Simulation summary

monoclinic CdPdH$_{2}$F$_{8}$ in C2/m, no. 12
functional: r²SCAN + SOC
r2SCAN E$_{g}$ w/ SOC: 2.35 eV

orthorhombic rubidium lanthanum beryllium selenide (RbLaBeSe$_{3}$) in Cmcm, no. 63
functional: r²SCAN + SOC
r2SCAN E$_{g}$ w/ SOC: 2.62 eV

BiCuP2Se6 in P-31c
functional: r²SCAN + SOC
r2SCAN E$_{g}$ w/ SOC: 0.72 eV
measured: band gap 1.2 eV (powder, 295 K, diffuse reflectance)

orthorhombic niobium(V) fluoride in Pnma, no. 62
functional: r²SCAN + SOC
r2SCAN E$_{g}$ w/ SOC: 5.64 eV

trigonal potassium lithium molybdenum oxide (K$_{3}$LiMo$_{2}$O$_{8}$) in P$\bar{3}$m1, no. 164
functional: r²SCAN + SOC
r2SCAN E$_{g}$ w/ SOC: 4.86 eV

tetragonal AgAlGeO$_{4}$ in I$\bar{4}$, no. 82
functional: r²SCAN + SOC
r2SCAN E$_{g}$ w/ SOC: 2.10 eV

PbZrF6 in Fm-3m
functional: r²SCAN + SOC
r2SCAN E$_{g}$ w/ SOC: 5.33 eV

triclinic C$_{20}$H$_{40}$N$_{4}$P$_{2}$ in P$\bar{1}$, no. 2
functional: r²SCAN + SOC
r2SCAN E$_{g}$ w/ SOC: 2.99 eV

monoclinic Ba$_{4}$As$_{2}$O in P2$_{1}$/m, no. 11
functional: r²SCAN + SOC
r2SCAN E$_{g}$ w/ SOC: 0.95 eV

monoclinic ruthenium arsenide (RuAs$_{4}$) in P2$_{1}$/c, no. 14
functional: r²SCAN + SOC
r2SCAN E$_{g}$ w/ SOC: 0.28 eV

RbSn in I41/acd
functional: r²SCAN + SOC
r2SCAN E$_{g}$ w/ SOC: 1.09 eV

TaCl4 in C2/m
functional: r²SCAN + SOC
r2SCAN E$_{g}$ w/ SOC: 1.37 eV

Rb4AgI2Br in P2/m
functional: r²SCAN + SOC
r2SCAN E$_{g}$ w/ SOC: 2.37 eV

rhombohedral potassium sodium hydride (K$_{4}$NaH$_{5}$) in R$\bar{3}$m, no. 166
functional: r²SCAN + SOC
r2SCAN E$_{g}$ w/ SOC: 3.86 eV

monoclinic thallium actinium oxide (TlAcO$_{3}$) in P2$_{1}$/m, no. 11
functional: r²SCAN + SOC
r2SCAN E$_{g}$ w/ SOC: 1.52 eV

CsSb2F7 in C2/c
functional: r²SCAN + SOC
r2SCAN E$_{g}$ w/ SOC: 4.85 eV

Na2LiSbCl6 in R3
functional: r²SCAN + SOC
r2SCAN E$_{g}$ w/ SOC: 3.47 eV

tetragonal cesium cadmium palladium fluoride (Cs$_{2}$CdPdF$_{6}$) in I4/mmm, no. 139
functional: r²SCAN + SOC
r2SCAN E$_{g}$ w/ SOC: 1.48 eV

monoclinic lanthanum vanadium oxide (LaV$_{3}$O$_{9}$) in P2$_{1}$/m, no. 11
functional: r²SCAN + SOC
r2SCAN E$_{g}$ w/ SOC: 2.93 eV

monoclinic C$_{6}$H$_{11}$Cl$_{13}$N$_{2}$Zn$_{6}$ in C2, no. 5
functional: r²SCAN + SOC
r2SCAN E$_{g}$ w/ SOC: 4.46 eV

colusite-type Cu$_{13}$TiSb$_{3}$S$_{16}$
functional: r²SCAN + SOC
r2SCAN E$_{g}$ w/ SOC: 0.10 eV

tetragonal barium calcium telluride (BaCaTe$_{2}$) in I4$_{1}$/amd, no. 141
functional: r²SCAN + SOC
r2SCAN E$_{g}$ w/ SOC: 1.70 eV

Li2AlF5 in Cmcm
functional: r²SCAN + SOC
r2SCAN E$_{g}$ w/ SOC: 8.59 eV

trigonal francium indium chloride (FrIn$_{3}$Cl$_{8}$) in P$\bar{3}$m1, no. 164
functional: r²SCAN + SOC
r2SCAN E$_{g}$ w/ SOC: 2.90 eV